{"compound": "tetragonal Pd₆SnTe₂", "space_group": "No. 107", "method": "DFT (r2SCAN)", "width of hyperbolic range [eV]": 0.00, "mean interband ε2 from 800 to 2500 nm": 46}
{"compound": "CoPtPd2Si5", "space_group": "P3m1", "system": "-3% uniaxial strain along [0001]", "method": "PET-MAD-S 1.6 (machine-learned potential)", "energy relative to the unstrained cell [meV/atom]": 4.751, "uniaxial stress, positive in tension [GPa]": -2.886}
{"compound": "Ba4Bi2O", "space_group": "I4mm", "system": "Ba vacancy, site 4b at 0 0.5 0.16", "method": "hybrid DFT (HSE06)", "remark": "further charges may be stable", "transition level above valence band (-1/-2) [eV]": 0.04, "transition level below conduction band (-1/-2) [eV]": 1.03}
{"compound": "trigonal tin selenide", "space_group": "No. 156", "measured": "SnSe (Fm-3m): volume = 27.27 Å³/atom (diffraction)", "method": "DFT (LDA)", "volume [Å³/atom]": 26.7}
{"compound": "tetragonal ZrPS", "space_group": "No. 129", "method": "DFT (r2SCAN)", "colour CIELAB (L*)": 69, "colour CIELAB (a*)": 2, "colour CIELAB (b*)": 2, "colour CIELAB (C*)": 3}
{"compound": "triclinic C₂₆H₂₀N₂S₆", "space_group": "No. 2", "method": "r²SCAN+rVV10 shifted to the HSE06 gap", "refractive index at long wavelengths": 2.29, "electronic permittivity": 5.23, "birefringence at long wavelengths": 0.928, "birefringence at 589 nm": 0.938, "onset of direct absorption at 1 per μm [eV]": 1.29}
{"compound": "Suzuki phase Na₆CdCl₈", "system": "Na(Cd) defect, under the most favorable growth conditions for the defect", "method": "r²SCAN with HSE06 band edges", "remark": "further charges may be stable", "formation energy with Fermi level in mid gap [eV]": 0.48}
{"compound": "rhombohedral In₅NAs₃Sb", "space_group": "No. 160", "system": "at p = 2 GPa", "method": "DFT (r2SCAN)", "lowest optical phonon at the zone centre (negative if imaginary) [cm⁻¹]": 26.35}
{"compound": "orthorhombic K₂AgVS₄", "space_group": "No. 70", "method": "hybrid DFT (HSE06)", "calculated band gap [eV]": 2.32}
{"compound": "tetragonal YAgSe₂", "space_group": "No. 113", "method": "r²SCAN + SOC", "undoped Seebeck coefficient with scattering by density of states (900 K) [μV/K]": -245}
{"compound": "Rb2CrF5", "space_group": "P4/mmm", "system": "+1.5% biaxial strain in the (001) plane", "method": "DFT (LDA)", "largest spin moment on one atom [μB]": 2.924}
{"compound": "monoclinic CoRuS₄", "space_group": "No. 14", "method": "DFT (r2SCAN)", "energy of formation [eV/atom]": -0.57}